DFT results

crystal & symmetry & theory & remark & result & experiment \\
\hline
sodium manganese dioxide & P2_1/c & r²SCAN & - & largest atomic moment 3.23 μB; magnetisation 0.00 T; lead of parallel spins over the best other order -43 meV per magnetic atom & NaMnO2 (C2/m): ordered moment 2.92 μB (for Mn) \\
LiEuOSe & P4/nmm & r²SCAN & the magnetic order is undecided & largest atomic moment 6.04 μB; magnetisation 0.99 T; size of the spin polarisation at Fermi level 89 %; lead of parallel spins over the best other order 3 meV per magnetic atom & - \\
Fe10N9 & P-4m2 & r²SCAN & - & largest atomic moment 3.14 μB; magnetisation 0.00 T; size of the spin polarisation at Fermi level 0.0 %; lead of parallel spins over the best other order -175 meV per magnetic atom & - \\
U3Os3Pt2Si & R3m & r²SCAN & the magnetic order is undecided & largest atomic moment 2.26 μB; magnetisation 0.00 T; size of the spin polarisation at Fermi level 0.0 %; lead of parallel spins over the best other order -3 meV per magnetic atom & - \\
MnTaAsO2 & Cmcm & r²SCAN & - & largest atomic moment 3.72 μB; magnetisation 0.00 T; size of the spin polarisation at Fermi level 0.0 %; lead of parallel spins over the best other order -516 meV per magnetic atom & - \\
Na2MnIrO6 & P21/c & r²SCAN & - & largest atomic moment 2.41 μB; magnetisation 0.00 T; size of the spin polarisation at Fermi level 0.0 % & - \\
MnOsAl & P3m1 & r²SCAN & - & largest atomic moment 3.42 μB; magnetisation 0.00 T; size of the spin polarisation at Fermi level 0.0 %; lead of parallel spins over the best other order -110 meV per magnetic atom & - \\
Ag3Ni2F7 & Amm2 & r2SCAN+U & - & largest atomic moment 1.73 μB; magnetisation 0.00 T; lead of parallel spins over the best other order -6.8 meV per magnetic atom & - \\
TiV3O6 & R3 & r2SCAN+U & - & largest atomic moment 1.77 μB; magnetisation 0.00 T & - \\
Ta3CoTe & P4/nmm & r2SCAN+rVV10 & the magnetic order is undecided & largest atomic moment 1.74 μB; magnetisation 0.24 T; size of the spin polarisation at Fermi level 9 %; lead of parallel spins over the best other order 2 meV per magnetic atom & - \\
Y3Co6Sn5 & Immm & r²SCAN & - & largest atomic moment 1.90 μB; magnetisation 0.00 T; size of the spin polarisation at Fermi level 0.0 %; lead of parallel spins over the best other order -37 meV per magnetic atom & - \\
Ni5MnO8 & C2/m & r2SCAN+U & - & largest atomic moment 2.65 μB; magnetisation 0.25 T; lead of parallel spins over the best other order -52 meV per magnetic atom & - \\
dicalcium cuprate & Immm & rev-vdW-DF2 & - & largest atomic moment 0.24 μB; magnetisation 0.00 T; lead of parallel spins over the best other order -9.7 meV per magnetic atom & ordered moment 0.1 μB (for Cu, approximate value) \\
rock-salt neptunium monoxide & Fm-3m & r²SCAN & - & largest atomic moment 3.08 μB; magnetisation 0.00 T; size of the spin polarisation at Fermi level 0.0 %; lead of parallel spins over the best other order -69 meV per magnetic atom & - \\
CuMg3O4 & Pm-3m & r²SCAN & - & largest atomic moment 0.39 μB; magnetisation 0.00 T; size of the spin polarisation at Fermi level 0.0 %; lead of parallel spins over the best other order -7.9 meV per magnetic atom & - \\
MnCu2BeAs & P4/nmm & r2SCAN+rVV10 & - & largest atomic moment 3.73 μB; magnetisation 0.00 T; size of the spin polarisation at Fermi level 0.0 %; lead of parallel spins over the best other order -96 meV per magnetic atom & - \\